1. Sc3CSn [Pm-3m, No. 221]: PBEsol maximum zone-centre vibrational frequency of the computational cell 533.0 1/cm, Poisson's ratio (Voigt–Reuss–Hill average) 0.184, longitudinal sound velocity vl (polycrystalline) 6.801 km s⁻¹, speed of sound (shear waves, polycrystal) 4.233 km s⁻¹, Debye temperature (elastic) 529.7 K
2. Ta4Ru2NiAl9 [P4mm], -1.5% biaxial strain in the (001) plane: r²SCAN N(E) within ~0.4 eV of EF 0.623 states/eV per atom, E_strain 4.014 meV/atom, mean in-plane stress σ∥ (positive = tensile) -2.890 GPa
3. Fe2Cr3O12 [P21/c]: r²SCAN+U VB1–VB2 splitting in the spin channel of the VBM 0.00 eV
4. NiPtCuGa [F-43m]: r²SCAN Ga 4s orbital occupancy per atom 1.2, occupied Ga 4s band center relative to the Fermi level -7.84 eV, Ga 4p orbital occupancy per atom 2.5, occupied Ga 4p band center relative to the Fermi level -4.55 eV
5. Sn4SF6 [Cmc21, No. 36]: r²SCAN+rVV10 ΔE_hull 70 meV/atom, energy of cohesion 4.05 eV per atom, mass density 4.60 g/cc, formation energy per atom including spin-orbit coupling -2.016 eV per atom
6. Li2KICl2 [I-42m, No. 121], at the lattice parameters of Li2TlICl2: HSE06 calculated energy band gap 5.6 eV
7. junction between LaScO3 and BaZr0.75Hf0.25O3, coherently strained to (001)-oriented BaSnO3: a dielectric-dependent hybrid + spin-orbit coupling (remark: this method failed a lab check: barrier for electrons) conduction band lineup (BaZr0.75Hf0.25O3 measured from LaScO3) -1.061 eV
8. K2CuPdF6 [I4/mmm, No. 139]: r²SCAN shifted to the HSE06 gap long-wavelength refractive index 1.77, electronic contribution to the dielectric constant 3.14, 589 nm refractive index 1.86, static electronic birefringence 0.057, Δn(589 nm) 0.074, Abbe number Vd 11
9. BaLa2ZnS5 [I4/mcm, No. 140], Mg dopant on a La site (MgLa), defect formation energy minimized over growth conditions: r²SCAN with HSE06 band edges formation energy in the +3 charge state with the Fermi level at the valence band maximum 0.93 eV, formation energy in the +1 charge state with the Fermi level at the valence band maximum 0.83 eV, formation energy in the -1 charge state with the Fermi level at the valence band maximum 2.02 eV
10. zinc indium selenide [P-42m, No. 111], +1% (001) biaxial strain: HSE06 average volume per atom 28 Å3/atom [experiment: unstrained ZnIn2Se4 (I-4): volume = 26.60 Å³/atom (diffraction)]
11. nickel metavanadate [P42/mnm, No. 136]: r²SCAN+U enthalpy of formation -2.0 eV per atom
12. Ba2Ca2Bi2Se [I4/mmm, No. 139]: r²SCAN+rVV10 and r²SCAN conduction-band Fröhlich electron–phonon coupling constant 1.16, electron polaron binding energy Ep 16 meV, electron polaron effective mass 0.30 m_e, hole–LO-phonon Fröhlich coupling αh 1.99, polaronic binding energy of a hole 27 meV, average LO phonon energy 14 meV
13. TlFeScCl6 [C2, No. 5]: r²SCAN+U+rVV10 shifted to the HSE06 gap refractive index n at 20° from [100] (λ = 589 nm) 1.90, real part of the refractive index for E ∥ b at 589 nm 1.90, principal index of refraction at λ = 589 nm with vibration direction 20° from c 1.92
14. ZrVRu [Imma, No. 74]: r²SCAN ε1 at 633 nm 2.1, Im(ε) at 633 nm 36
15. Ba3Au2Zn2Sb4 [P-3m1]: r²SCAN+rVV10 total solar absorptance of an opaque surface 59 %, luminous transmittance of a 10 nm thick film 27 %, hyperbolic bandwidth 0.00 eV, interband ε2 averaged over 800–2500 nm 5.2
16. CaYCuS3 [Pnma, No. 62]: r²SCAN Y 4d orbital occupancy per atom 1.9, Cu 3d orbital occupancy per atom 9.7, band center ε_3d − E_VBM of occupied Cu states -1.95 eV, S 3p orbital occupancy per atom 5.0, band center ε_3p − E_VBM of occupied S states -3.00 eV
17. Hf2ZnN [P63/mmc, No. 194]: PBEsol lowest zone-centre optic mode frequency (negative when imaginary) 47.76 1/cm
18. tungsten dioxide [Fm-3m, No. 225], at 15 GPa: PET-MAD-S 1.6 (machine-learned potential) average volume per atom 9 Å3/atom [experiment: WO2 (P21/c) at ambient pressure: volume = 11.09 Å³/atom (diffraction)]
19. Bi2Sn3S8 [C2/m, No. 12]: r²SCAN+rVV10 elastic tensor component C44 16.6 GPa, elastic tensor component C55 22.1 GPa, elastic tensor component C66 3.0 GPa, elastic tensor component C15 7.4 GPa, elastic tensor component C25 3.2 GPa, elastic tensor component C35 18.3 GPa
20. P-3m1 TiS2(0001) on P-6m2 InSe(0001): r²SCAN+rVV10 with HSE06 band edges valence band lineup (TiS2 measured from InSe) -0.27 eV, conduction band lineup (TiS2 measured from InSe) -0.76 eV
21. FrRb3Na2Bi2 [P3m1]: HSE06 calculated min. direct gap 0.33 eV, calculated Eg (with SOC) 0.00 eV
22. Sc3Ni4Zn [R-3m]: r²SCAN modulus of rigidity (G) 37.6 GPa, Young modulus 102 GPa, Poisson's ratio σ 0.36, mass density 6.23 g/cc, hydrostatic bulk modulus 124 GPa, universal elastic anisotropy index 0.52
23. melt-quenched amorphous (SiO2)0.571(BaO)0.33(B2O3)0.099: r²SCAN with HSE06's shift (remark: a learned potential made the glass) calculated Tauc band gap 6.312 eV, n (λ = 633 nm) 1.602
24. P-4m2 AlInP2 (100) [zincblende (110)] covered by Fm-3m ZrO2 (110): r²SCAN+rVV10 interface separation energy 1.28 J m-2, shortest interatomic distance across the interface 1.72 Å, interfacial dipole -1.77 eV